Simulation summary

[r2SCAN+rVV10] Ti4AgCu (P4/mmm): average DOS within approximately ±0.2 eV of the Fermi level = 0.550 states/eV per atom
[r2SCAN meta-GGA] ordered Ba0.5Ca0.5Zn (Pmmn): D_calc = 3.94 g cm⁻³, formation energy with respect to competing phases = 47 meV/atom, E_coh = 1.96 eV/atom, density of states at the Fermi level = 0.87 per eV per atom
[PBE+D3] Al3As2Sb (I-4m2): hole effective mass mh* harmonically averaged over directions = 0.206 m₀, Voigt–Reuss–Hill shear modulus = 35.62 GPa, Hill-averaged Young's modulus = 90.00 GPa, elastic modulus C11 = 118.2 GPa, elastic modulus C12 = 25.09 GPa
[HSE06 hybrid DFT] Ca2O(OH)2 (R-3m): computed band-gap energy = 5.89 eV
[Slack's formula on r2SCAN's elastic constants] PtGe2O6 (P42/mnm): phonon thermal conductivity at T = 300 K (Slack model) = 10.5 W/m-K
[r2SCAN meta-GGA] Re2Ir3Cu (Amm2): D_calc = 20.07 g cm⁻³, E_coh = 6.76 eV/atom, density of states at the Fermi level = 0.84 per eV per atom
[DFT (PBEsol)] niobium iron antimonide (F-43m): Voigt–Reuss–Hill shear modulus = 87.32 GPa, Hill-averaged Young's modulus = 226.2 GPa, elastic modulus C11 = 342.0 GPa, elastic modulus C12 = 105.3 GPa, elastic modulus C44 = 71.13 GPa
[MACE-MPA-0 (machine-learned potential)] zinc-blende ZnS (F-43m), +1.5% uniaxial strain along [111]: volume per atom = 20.4 Å³ per atom; vs experimental value: unstrained ZnS (F-43m): volume 20.51 Å³/atom (diffraction)
[DFT (PBEsol)] AlGaNAs (Pmm2) (remark: doubtful): unscreened plasma energy averaged over polarisation directions = 2.683 eV
[r2SCAN meta-GGA] Mn3Ru (I4/mmm): D_calc = 7.94 g cm⁻³, E_coh = 4.13 eV/atom, density of states at the Fermi level = 0.494 per eV per atom
[r2SCAN+U] Na3Mn2Sb3O12 (P2) (remark: the magnetic order is undecided): magnetization M = 0.10 μ_B/atom
[r2SCAN+U] cobalt orthosilicate (Pnma): magnetization M = 0.00 μ_B/atom
[PET-OMAD-S+D3(BJ) (machine-learned potential)] 1T-hafnium disulfide, nanosheet, thickness of 2 layers: cleavage energy Ecl = 0.69 J m-2
[r2SCAN+rVV10] K5As2O4(N3)3 (P1): D_calc = 2.51 g cm⁻³, formation energy with respect to competing phases = 127 meV/atom, E_coh = 4.04 eV/atom
[DFT (PBEsol)] TmNi4In (F-43m): ΔHf = -0.44 eV/atom
[r2SCAN+D4, averaged at 300 K] 2H-LiNbS2: average hole effective mass = 0.57 m₀
[DFT (PBE)] ordered WSi0.5Ge0.5 (Pmm2): volume per atom = 15.6 Å³ per atom
[HSE06 hybrid DFT] Ti(SeO3)2 (P21/c): computed band-gap energy = 4.03 eV
[r2SCAN meta-GGA] ReIr3 (R-3): shear modulus = 228 GPa, Young's modulus (Y) = 573 GPa
[PET-OMAD-S (machine-learned potential)] GeSi9 (R3m), neutral Si vacancy (site 1 of 9), 30-atom cell, Si-rich (remark: doubtful: this method may have relaxed the cell to another structure than the given one): formation energy E_f = 3.20 eV
[r2SCAN+rVV10] MnNiGaSb (P3m1): volume per atom = 17.2 Å³ per atom
[r2SCAN meta-GGA] SrTi(BO3)2 (R-3c): D_calc = 3.72 g cm⁻³, formation energy with respect to competing phases = 9 meV/atom, E_coh = 6.64 eV/atom
[HSE06 hybrid DFT] mercuric fluoride (P42/mnm): computed Eg^dir = 2.91 eV
[r2SCAN meta-GGA] Ba2LuNbO6 (C2/m): magnetization M = 0.00 μ_B/atom